As measured, MoP (hexagonal WC-type, P-6m2) at ambient pressure has a Debye temperature of 573 K (single crystal, calorimetric, specific heat). According to DFT-PBEsol, hexagonal MoP (under an applied pressure of 6 GPa) has a Debye characteristic temperature from elastic data of 621.8 K.